DFT results

Measurements on Ba3Lu4O9 (R3) find a band gap of 5.64 eV (powder, diffuse reflectance). According to DFT-HSE06, Ba3Lu4O9 (space group R3) has a computed band-gap energy of 5.00 eV.
At the HSE06+D3(BJ) level, Cu2VS4 (space group P-42m) (biaxially strained by +2.4% in the (001) plane) shows a computed band-gap energy of 0.00 eV.
At the DFT-HSE06 level, Ca8BiAs5 (space group I-4) shows a computed band-gap energy of 0.00 eV.
At the DFT-HSE06 level, PbInClF2 (space group P21/m) shows a computed band-gap energy of 3.19 eV.
According to optB88-vdW, BiGa2AlN4 (space group Fmm2) has a computed band-gap energy of 0.00 eV.
Measurements on Ni (Fm-3m) find a band gap of 0 eV (a metal, no gap). At the DFT-HSE06 level, Ni (space group I4/mmm) shows a computed band-gap energy of 0.00 eV.
At the HISS level, Sr3Sn5 (space group Cmcm) shows a computed band-gap energy of 0.00 eV.
At the DFT-HSE06 level, La3Rh2Ir7 (space group R-3m) shows a computed band-gap energy of 0.00 eV.
According to DFT (LDA), HfAuAg (space group I4mm) has a computed band-gap energy of 0.00 eV.
According to DFT-HSE06, TiZrSnS6 (space group R-3) (R-3 order with 100% unlike pairs) has a computed band-gap energy of 1.07 eV.
At the r2SCAN+D3(BJ) level, CdZn2S2Se (space group I-4m2) shows a computed band-gap energy of 1.82 eV.
According to DFT-r2SCAN, Hf2Ni3 (space group I4/mmm) has a computed band-gap energy of 0.00 eV.
At the DFT-r2SCAN level, Ag4AuIn (space group Cmmm) shows a computed band-gap energy of 0.00 eV.
At the DFT-HSE06 level, EuPd2Bi2 (space group P4/nmm) shows a computed band-gap energy of 0.00 eV.
At the DFT-HSE06 level, Cs3Li2InSn3 (space group Pnma) shows a computed band-gap energy of 0.92 eV.
At the DFT-HSE06 level, LiSnCl3 (space group R-3) shows a computed band-gap energy of 3.98 eV.